Simulation summary

Ruddlesden-Popper O4SnSr2 (I4/mmm), at 1.5 GPa by PBEsol -> mean atomic volume 15 Å^3/atom
SSc4 (R-3m) by r2SCAN -> ρλ along the worst axis 64.3 ×10⁻¹⁶ Ω m²
zircon-type HfO4Si, V(Si)-Ti(Hf) pair by HSE06 (remark: the host may rearrange around Ti_Hf–v_Si(+1); a lower state of Ti_Hf–v_Si(+1) may be missing; Ti_Hf–v_Si can rearrange into a lower defect; shallow levels aren't counted) -> highest stable charge state 1 e
P2S7 (P21/c), electrons as charge carriers by HSE06 + SOC -> thermoelectric power at 900 K and a carrier density of 1e+18 cm⁻³ -713 μV K⁻¹, thermoelectric power at 900 K and a carrier density of 1e+19 cm⁻³ -515 μV K⁻¹, thermoelectric power at 900 K and a carrier density of 1e+20 cm⁻³ -317 μV K⁻¹, thermoelectric power at 900 K and a carrier density of 1e+21 cm⁻³ -122 μV K⁻¹
Al4CuTi5 (P4/mmm) by r2SCAN -> a 2.809 Å, c 19.83 Å, crystallographic density D_x 4.359 g/cm³, average nearest-neighbor distance ⟨d_NN⟩ 2.774 Å
Cr2O3(0001) covered by WS2(0001) by r²SCAN+rVV10 -> work of separation W_sep 0.519 J/m2, shortest interatomic distance across the interface 2.62 Å, dipole-induced potential shift at the interface 0.116 eV
CsF6HfRb (P-31c) by HSE06 -> theoretical direct gap E_g^dir 8.75 eV, theoretical band gap in the presence of spin-orbit coupling 8.72 eV, theoretical direct gap E_g,dir with spin-orbit coupling included 8.74 eV
CuRbS4Y2 (Cmcm), electrons as charge carriers by r²SCAN + SOC -> maximum power factor per unit relaxation time (PF/τ) at 300 K 5.6 ×10¹⁰ W/(m K² s), maximum power factor per unit relaxation time (PF/τ) at 600 K 16 ×10¹⁰ W/(m K² s), maximum power factor per unit relaxation time (PF/τ) at 900 K 25 ×10¹⁰ W/(m K² s)
Zn0.52In0.33Si0.15O1.315 glass by r²SCAN+rVV10 (remark: a learned potential made the glass) -> mass density ρ_m 5.57 g/cm³
UAuSn (P63/mmc) by r2SCAN -> U 6d PDOS per atom integrated over occupied states 2.5, E_F-referenced center of mass of the occupied U 6d partial DOS -2.84 eV, U 5f PDOS per atom integrated over occupied states 3.0, E_F-referenced center of mass of the occupied U 5f partial DOS -0.67 eV, Au 5d PDOS per atom integrated over occupied states 9.5, E_F-referenced center of mass of the occupied Au 5d partial DOS -5.15 eV
C20H16Cd2N10O16 (P-1) by r²SCAN+rVV10 -> compression modulus 25 GPa
WSi2(001) covered by PdAs2(100) by r²SCAN+rVV10 -> work of separation W_sep 2.04 J/m2, shortest interatomic distance across the interface 2.30 Å, contact potential V_c 0.613 eV
K3O2Pd (Pnnm) by r2SCAN -> magnetic moment per atom 0.0 Bohr magnetons per atom
C4Hf6Pd (Cmcm) by r2SCAN -> shortest Hf–C bond length 2.23 Å, shortest Hf–Pd bond length 2.62 Å
MnTeSe4 (P2/m) by r²SCAN+rVV10 -> N(E_F) 0.26 per eV per atom
As2SO6(001) covered by ZnF2(101) by r²SCAN+rVV10 -> work of separation W_sep 0.487 J/m2, shortest interatomic distance across the interface 2.14 Å, dipole-induced potential shift at the interface 0.847 eV
NbAs (I41md), +1% biaxial strain in the (110) plane by LDA (remark: without LO-TO splitting) -> maximum zone-center phonon frequency (no LO-TO splitting) 277 1/cm; vs experiment: unstrained NbAs (body-centred tetragonal, non-centrosymmetric (C4v), I41md): highest zone-centre phonon 275 cm⁻¹ (single crystal, 300 K, Raman spectroscopy)
B2Er2Li2O10Te (P21/c) by HSE06 (remark: 4f levels left out) -> theoretical direct gap E_g^dir 5.29 eV
rock-salt VO (Fm-3m) by B3LYP -> theoretical direct gap E_g^dir 3.73 eV
La6P2PtS3 (C2/m) by r²SCAN+rVV10 -> single-crystal elastic constant C44 62.1 GPa, single-crystal elastic constant C55 30.5 GPa, single-crystal elastic constant C66 31.5 GPa, single-crystal elastic constant C15 7.3 GPa, single-crystal elastic constant C25 -4.5 GPa, single-crystal elastic constant C35 -3.5 GPa
SiTa2V3 (P63/mmc) by r2SCAN -> SC gap 1.5 meV, relative spread of SC gap values 36 %, superconducting London penetration depth 78 nm, coherence length 21 nm, Sommerfeld constant γ including the electron-phonon factor (1 + λ) 22 mJ/(K² mol of formula units), DOS at E_F summed over both spin channels 0.86 per eV per atom
P63/mmc GaSe(0001) on P63/mmc WS2(0001) by r²SCAN+rVV10 -> work of separation W_sep 0.263 J/m2, shortest interatomic distance across the interface 3.51 Å, dipole-induced potential shift at the interface -0.0356 eV
AlNi3U2 (P63/mmc), +2.4% uniaxial strain along [11-20], other dimensions held by PBEsol -> theoretical electronic band gap 0.0 eV
MgSmTl (P-62m) by r2SCAN -> single-crystal elastic constant C11 103 GPa, single-crystal elastic constant C12 27.9 GPa, single-crystal elastic constant C13 38.8 GPa, single-crystal elastic constant C33 103 GPa, single-crystal elastic constant C44 54.9 GPa